First-principles data

formula, space group, theory, remark, result, measured
rhombohedral SrCdSbBr, "R3̄m, no. 166", r²SCAN+rVV10, -, E_hull 25 meV per atom; cohesive energy per atom 3.17 eV/atom; density 5.25 g/cm3; formation energy E_f calculated with spin–orbit coupling (SOC) -1.280 eV/atom, -
monoclinic Na₃Tm₂InSe₆, "C2/m, no. 12", r²SCAN+rVV10, 4f levels left out, E_hull 19 meV per atom; density 5.70 g/cm3, -
rhombohedral Ba₂EuTaO₆, "R3̄, no. 148", r²SCAN, -, E_hull 0.0 meV per atom; cohesive energy per atom 6.39 eV/atom; density 7.56 g/cm3; formation energy E_f calculated with spin–orbit coupling (SOC) -3.274 eV/atom, -
orthorhombic perovskite ZnGeO₃, -, r²SCAN, -, E_hull 100 meV per atom; cohesive energy per atom 4.45 eV/atom; density 6.67 g/cm3, -
K6HgF8, R-3, r²SCAN, -, E_hull 36 meV per atom; cohesive energy per atom 3.49 eV/atom; density 3.63 g/cm3; formation energy E_f calculated with spin–orbit coupling (SOC) -2.647 eV/atom, -
monoclinic KVP₂S₇, "C2, no. 5", r²SCAN, -, E_hull 0.0 meV per atom; cohesive energy per atom 3.75 eV/atom; density 2.34 g/cm3, -
orthorhombic C₅H₆N₂O₂, "Ibam, no. 72", r²SCAN+rVV10, -, E_hull 155 meV per atom; cohesive energy per atom 4.90 eV/atom; density 1.63 g/cm3, -
triclinic AgNpO₂(SeO₃), "P1̄, no. 2", r²SCAN, "One compound that might be among its lowest competing phases, Np3O4(SeO3)3 (from the Materials Project, space group Pbca, with 152 atoms in its primitive cell), went uncalculated, so the energy above the hull may be too low", E_hull 0.0 meV per atom, -
defect chalcopyrite HgAl2Se4, I-4, r²SCAN, -, E_hull 0.0 meV per atom; cohesive energy per atom 3.37 eV/atom; density 5.19 g/cm3; formation energy E_f calculated with spin–orbit coupling (SOC) -0.831 eV/atom, "HgAl2Se4 (spinel, Fd-3m): density = 6.06 g/cm³ (metastable high-pressure phase, X-ray density)"
orthorhombic Y₃AlTe₆, "Cmc2₁, no. 36", r²SCAN+rVV10, -, E_hull 42 meV per atom; cohesive energy per atom 4.53 eV/atom; density 5.46 g/cm3; formation energy E_f calculated with spin–orbit coupling (SOC) -1.344 eV/atom, -
rhombohedral Rb₂Ni₃PdF₁₂, "R3̄m, no. 166", r²SCAN+U, -, E_hull 56 meV per atom; density 4.16 g/cm3, -
orthorhombic CsYBeSe₃, "Cmcm, no. 63", r²SCAN+rVV10, -, E_hull 18 meV per atom; cohesive energy per atom 4.51 eV/atom; density 4.53 g/cm3, -
orthorhombic Sc(SeO₃)Br, "Pnma, no. 62", r²SCAN, -, E_hull 0.0 meV per atom; cohesive energy per atom 4.73 eV/atom; density 4.09 g/cm3, -
monoclinic Na₂YPuS₄, "P2/m, no. 10", r²SCAN, -, E_hull 2 meV per atom; cohesive energy per atom 4.71 eV/atom; density 4.53 g/cm3; formation energy E_f calculated with spin–orbit coupling (SOC) -2.031 eV/atom, -
tetragonal ZnMnAl₄Se₈, "P4̄, no. 81", r²SCAN+rVV10, -, E_hull 1 meV per atom; cohesive energy per atom 3.96 eV/atom; density 4.22 g/cm3, -
cubic K₄Mg₃VF₁₂, "Im3̄m, no. 229", r²SCAN+U, -, E_hull 2 meV per atom; density 3.25 g/cm3, -
C15H14O2, P-1, r²SCAN+rVV10, -, E_hull 152 meV per atom; cohesive energy per atom 5.13 eV/atom; density 1.37 g/cm3, -
triclinic Ca₂AgZnF₈, "P1̄, no. 2", r²SCAN, -, E_hull 54 meV per atom; cohesive energy per atom 4.35 eV/atom; density 4.29 g/cm3, -
hexagonal LuAlO₃, "P6₃/mmc, no. 194", r²SCAN, -, E_hull 83 meV per atom; cohesive energy per atom 6.82 eV/atom; density 7.35 g/cm3, "LuAlO3 (Pnma): density = 8.4 g/cm³ (298 K, Ce-activated)"
marcasite-type OsP2, Pnnm, r²SCAN, -, E_hull 0.0 meV per atom; cohesive energy per atom 5.57 eV/atom; density 9.44 g/cm3; formation energy E_f calculated with spin–orbit coupling (SOC) -0.591 eV/atom, "density = 9.541 g/cm³ (x-ray), formation enthalpy = -33 kcal/mol (298 K)"
NaCaInBr6, P-31c, r²SCAN+rVV10, -, E_hull 14 meV per atom; cohesive energy per atom 3.25 eV/atom; density 3.95 g/cm3, -
tetragonal Zr₂Pt₂InSb, "I4̄2d, no. 122", r²SCAN, -, E_hull 0.0 meV per atom; cohesive energy per atom 5.73 eV/atom; density 10.34 g/cm3; formation energy E_f calculated with spin–orbit coupling (SOC) -1.106 eV/atom, -
AgPdO2, P2/m, r²SCAN, -, E_hull 0.0 meV per atom; cohesive energy per atom 3.60 eV/atom; density 7.75 g/cm3, -
KCdMnCl6, C2/c, r²SCAN+U+rVV10, -, E_hull 42 meV per atom; density 2.83 g/cm3, -
tetragonal Cs₄PuS₄, "I4̄2m, no. 121", r²SCAN+rVV10, -, E_hull 65 meV per atom; cohesive energy per atom 3.62 eV/atom; density 4.25 g/cm3; formation energy E_f calculated with spin–orbit coupling (SOC) -1.505 eV/atom, -
double perovskite NaLa₂TaO₆, -, r²SCAN, -, E_hull 0.0 meV per atom; cohesive energy per atom 6.75 eV/atom; density 6.91 g/cm3; formation energy E_f calculated with spin–orbit coupling (SOC) -3.351 eV/atom, -
monoclinic CaGa₂Cl₈, "C2/c, no. 15", r²SCAN+rVV10, -, E_hull 0.0 meV per atom; cohesive energy per atom 3.50 eV/atom; density 2.58 g/cm3, -
triclinic Na₂Mn₃O₇, "P1̄, no. 2", r²SCAN+U, -, E_hull 0.0 meV per atom; density 3.91 g/cm3, -
triclinic Rb₂CoMnBr₆, "P1̄, no. 2", r²SCAN+U+rVV10, -, E_hull 27 meV per atom; density 4.41 g/cm3, -
orthorhombic Ca₂LaVN₄, "Pmn2₁, no. 31", r²SCAN, -, E_hull 54 meV per atom; cohesive energy per atom 5.38 eV/atom; density 4.08 g/cm3, -
Ba4TiAs4, P-43n, r²SCAN+rVV10, -, E_hull 0.0 meV per atom; cohesive energy per atom 4.26 eV/atom; density 4.89 g/cm3, -
triclinic Ba₄YFe₃O₁₂, "P1̄, no. 2", r²SCAN+U, -, E_hull 9 meV per atom; density 5.85 g/cm3, -